DFT results

Ag6S2F (No. 12)
functional: DFT-r2SCAN
volume per atom: 17 Å³ per atom

ε-TaN (No. 189)
functional: DFT-r2SCAN
volume per atom: 11 Å³ per atom
observed: volume 11.34 Å³/atom (diffraction)

Sc2S2Se (No. 71)
functional: PET-OMat-S+D3(BJ) (machine-learned potential)
volume per atom: 22 Å³ per atom

Ag2AuIn (No. 123)
functional: DFT-PBEsol
volume per atom: 18 Å³ per atom